Reported measurements

In the laboratory, TlFeC3NO4 (P213, Z = 4, diffraction) shows a cell volume of 693.9 Å³.
In the laboratory, ZnBr2 (I41/acd, 96 atoms per cell) shows a cell volume of 2850 Å³.
In the laboratory, BePd (cP2, Pm-3m, Z = 1) shows a cell volume of 22.43 Å³.
In the laboratory, HPb3ClO3 (Pmc21, Z = 4, diffraction) shows a cell volume of 611.2 Å³.
According to lab measurements, HoOCl (P4/nmm, 6 atoms per cell) has a cell volume of 100.1 Å³.
According to lab measurements, FeSi2 (Cmce, Z = 16, diffraction) has a cell volume of 601.9 Å³.
In the laboratory, La2Mn2Se2O3 (I4/mmm, Z = 2, powder, 295 K, X-ray Rietveld refinement) shows a cell volume of 323.4 Å³.
According to lab measurements, Cs(BH)3 (Fm-3m, 56 atoms per cell, crystal structure determination) has a cell volume of 874.8 Å³.
In the laboratory, Ba2ReO5 (Pnma, Z = 4, diffraction) shows a cell volume of 482.6 Å³.
In the laboratory, GdScGe (I4/mmm, 12 atoms per cell, 295 K, powder diffraction) shows a cell volume of 282.9 Å³.
According to lab measurements, K2NaGaF6 (Fm-3m, Z = 4, 293 K, powder XRD) has a cell volume of 563.1 Å³.
According to lab measurements, C7H10I2N2OSe (P-1, Z = 2, 150 K, diffraction) has a cell volume of 615.3 Å³.
According to lab measurements, Os (hcp, P63/mmc, 2 atoms per cell) has a cell volume of 27.67 Å³.
According to lab measurements, Al9Rh2 (P21/c, 22 atoms per cell, diffraction) has a cell volume of 354.5 Å³.
In the laboratory, Nd3MnBi5 (P63/mcm, Z = 2, 193 K, diffraction) shows a cell volume of 505.5 Å³.
In the laboratory, YCo5 (P6/mmm, Z = 1) shows a cell volume of 84.11 Å³.
In the laboratory, ZnS (zincblende, F-43m, Z = 4, 298 K) shows a cell volume of 158.4 Å³.
According to lab measurements, KSbP2S6 (P21, Z = 2, 293 K, diffraction) has a cell volume of 492.6 Å³.
According to lab measurements, ErCo2In (Pmma, 8 atoms per cell, single crystal, single-crystal X-ray diffraction) has a cell volume of 142.6 Å³.
In the laboratory, Mn2CoAl (F-43m, 16 atoms per cell, polycrystal, powder XRD) shows a cell volume of 199.1 Å³.
In the laboratory, NaPF6 (cubic, Fm-3m, 32 atoms per cell) shows a cell volume of 440.7 Å³.
According to lab measurements, Tc4Si7 (tP44 chimney-ladder, P-4c2, 44 atoms per cell) has a cell volume of 595.7 Å³.
According to lab measurements, ErTiGe (P4/nmm, Z = 2, diffraction) has a cell volume of 120.4 Å³.
In the laboratory, NaPPdS4 (I4/mcm, Z = 4, diffraction) shows a cell volume of 653.1 Å³.